Calculated properties

We ran r2SCAN+rVV10 on cubic InSb(100) on cubic RuSi(100), coincidence cell 2 and found that its work of interfacial separation is 2.24 J/m^2, its shortest interatomic distance across the interface is 2.63 Å and its interface dipole potential step ΔV is -0.796 eV.
We ran r2SCAN+rVV10 on amorphous B₃₂C₆₃H₅ (ρ = 2.732 g/cm³) (remark: a learned potential made the glass; the glass is under strong stress) and found that its minimum thermal conductivity κ_min at 300 K from the Cahill model is 1.9 W/(m·K), its high-T Cahill-Watson-Pohl minimum thermal conductivity is 4.6 W/(m·K), its longitudinal acoustic (LA) sound velocity vLA is 13.7 km/s and its transverse speed of sound is 7.98 km/s.
We ran r2SCAN meta-GGA on Sc2In3AlN6 [C2/m] and found that its lowest zone-center optical phonon frequency (negative if imaginary) is 118.0 cm⁻¹, its lattice thermal conductivity (κxx + κyy + κzz)/3 at 300 K is 6.059 W/(m·K) and its Tr(κL)/3 at 300 K with zero isotopic mass variance is 6.061 W/(m·K).
When KPO3 [Pnma] is calculated with r2SCAN meta-GGA, the electron effective mass me* along the c direction is 0.52 m₀, the me* along a is 0.55 m₀ and the electron m* (∥ b) is 0.57 m₀.
We ran r2SCAN meta-GGA on cubic Co₃Ni [Pm3̄m] and found that its density ρ is 9.14 g/cc, its ΔE vs. competing phases is 14 meV per atom, its cohesive energy (E_coh) is 4.72 eV atom⁻¹ and its electronic DOS g(EF) is 0.73 per eV per atom.
We ran r2SCAN+rVV10 with HSE06 band edges on ML WS₂/V(110) (remark: this method failed a lab check: a barrier's change between two contacts, against spectra) and found that its n-type Schottky barrier is 0.851 eV and its p-type Schottky barrier is 1.216 eV.
We ran HSE06 hybrid DFT on orthorhombic Mg₂Zn₃Se₄Te [Imm2] (pressurized to 6 GPa) and found that its calculated band gap is 2.57 eV.
When monoclinic RaMn(PO₄)₂ [C2/m] is calculated with r2SCAN+U, the shortest P–O distance is 1.52 Å, the shortest Mn–O distance is 1.85 Å and the shortest Ra–O distance is 2.85 Å.
We ran r2SCAN+rVV10 on monoclinic C₄H₂CdN₂O₂ [C2/c] and found that its energy above hull (E_hull) is 250 meV per atom, its cohesive energy (E_coh) is 5.06 eV atom⁻¹ and its density ρ is 3.25 g/cc.
We ran r2SCAN meta-GGA on the (100) surface of L12 Pt3Zn [Pm-3m] (ending in PtZn over 2 Pt and, on the other side, ending in 2 Pt over PtZn) and found that its mean E_surf is 1.89 J/m^2 and its directionally averaged mean tensile surface stress f is 3.0 N/m.
In experiments on InGaS3 (P61), the band gap is 2.73 eV (imaging spectroscopic ellipsometry). When orthorhombic InGaS₃ [Cmc2₁] is calculated with HSE06 hybrid DFT, the calculated Eg (direct) is 2.92 eV and the calculated Eg^SOC is 2.76 eV.
We ran r2SCAN meta-GGA on trigonal SnV₂O₆ [P3̄1m] (remark: only rough, in a semimetal) and found that its second-highest principal plasma energy divided by the highest is 0.71.
We ran r2SCAN meta-GGA on Zr4CN3 [R-3m] (at 6 GPa) and found that its a-axis lattice constant is 3.243 Å, its cell length c is 31.75 Å, its density ρ is 7.218 g/cc, its nearest-neighbor distance averaged over all atoms is 2.282 Å, its minimum first-shell coordination distance d_min of C is 2.288 Å and its longest C–neighbour distance in the first coordination sphere is 2.288 Å.
When orthorhombic Tm₂Ni₂Al [Immm] is calculated with r2SCAN meta-GGA, the n(Tm 5d) per atom summed over filled states is 2.2, the thulium 5d band centre (filled states only, Fermi level at zero) is -2.37 eV, the n(Ni 3d) per atom summed over filled states is 8.9, the nickel 3d band centre (filled states only, Fermi level at zero) is -2.10 eV, the n(Al 3p) per atom summed over filled states is 2.5 and the aluminum 3p band centre (filled states only, Fermi level at zero) is -2.68 eV.
We ran AM05 on orthorhombic SnMoGe₂ [Pmc2₁] and found that its volume is 20.1 Å³/atom.
We ran r2SCAN+rVV10 with HSE06 band edges on orthorhombic La₂TiO₅(001) deposited on cubic SrTiO₃(110) and found that its valence-band offset (La₂TiO₅ minus SrTiO₃) is -0.539 eV and its conduction-band offset (La₂TiO₅ minus SrTiO₃) is 1.22 eV.
We ran r2SCAN meta-GGA on hcp gadolinium metal and found that its CIELAB lightness L* is 77, its a* value is 4, its b* coordinate in CIELAB colour space is 1 and its C*ab is 5.
When rhombohedral Ag₇VF₁₂ [R3̄] is calculated with r2SCAN meta-GGA, the bulk modulus of elasticity is 39.6 GPa.
We ran r2SCAN meta-GGA on rhombohedral Ba₃Gd₄O₉(0001) [R32] (Gd termination above 3 O) and found that its Gd surface-atom displacement along the outward normal, referenced to the slab center is -0.35 Å.
We ran r2SCAN+rVV10 on triclinic Y₆PdBr₁₀ [P1̄] and found that its effective mass of electrons is 0.66 m₀.
When Ni on Dy's site in DyPS4 [I41/acd] (site 8a at 0 0.25 0.38) is calculated with r2SCAN with HSE06 band edges, the number of unpaired non-4f electrons (q = +2) is 1, the number of unpaired non-4f electrons (q = 0) is 1, the number of unpaired non-4f electrons (q = -1) is 2 and the number of unpaired non-4f electrons (q = -2) is 1.
When Hᵢ in ilmenite-type magnesium metagermanate is calculated with the study of a defect in DD-RSH-CAM (with r2SCAN's lattice and size correction), the depth of the defect donor level below the conduction band edge (DD-RSH-CAM functional) is 1.28 eV, the defect acceptor level above the VBM (DD-RSH-CAM) is 6.58 eV, the min(ET − EV, EC − ET) for the deepest defect level in DD-RSH-CAM is 1.28 eV and the DD-RSH-CAM defect formation energy of the +1 hydrogen interstitial at the valence band edge (relative to gaseous H₂) is -3.51 eV.
When rhombohedral Sr₂NI (strontium nitride iodide) [R3̄m] (temp. 300 K) is calculated with r2SCAN+rVV10, the frequency below which phonons contribute 50% of κL in 100 nm grains is 69 cm⁻¹ and the frequency below which phonons contribute 90% of κL in 100 nm grains is 134 cm⁻¹.
We ran PBEsol+DMFT on tetragonal Pt₄NiAg(101) [P4/mmm] (slab thickness = 10.7 Å) and found that its largest paramagnetic-state d-shell local moment at long times is 0.763 μB and its largest unscreened (instantaneous) d-shell local moment is 1.081 μB.
When Nb on Zr's site in NaRhZrO4 [Imma] is calculated with r2SCAN with HSE06 band edges, the zero-phonon line energy E_ZPL for capture of a hole by the defect with charge 0 is 1.91 eV and the classical activation barrier to radiationless hole capture at a centre of charge 0 is 0.07 eV.
When rhombohedral TeS₂ (tellurium disulfide) [R3̄m] is calculated with HSEsol, the calculated lowest direct band-gap energy E_dir is 1.037 eV.
When tetragonal Ti₂TaGe [P4/mmm] is calculated with r2SCAN meta-GGA, the formation energy is -0.39 eV atom⁻¹.
When löllingite (iron diarsenide) is calculated with r2SCAN meta-GGA, the specific heat (300 K) is 0.331 J g⁻¹ K⁻¹.
We ran r2SCAN meta-GGA on Nb3Pd2 [I4/mmm] and found that its lowest zone-center optical phonon frequency (negative if imaginary) is 79.22 cm⁻¹.
We ran r2SCAN+U on Sr₂MnGe₂O₇ melilite(100) (O termination above Sr) and found that its local magnetic moment of the topmost Mn atoms is 3.84 μB.
We ran HSE06 hybrid DFT on cubic CdHgSe₂ [Fd3̄m] and found that its calculated band gap is 0.00 eV.
We ran r2SCAN with spin–orbit coupling on monoclinic KAg₂InF₆ [P2₁/c] and found that its valence-band spin splitting is 0.00 meV, its α (VB spin splitting) is 0.00 eV Å, its spin-orbit-induced spin splitting in the conduction band is 0.00 meV and its spin-splitting parameter α of the conduction band is 0.00 eV Å.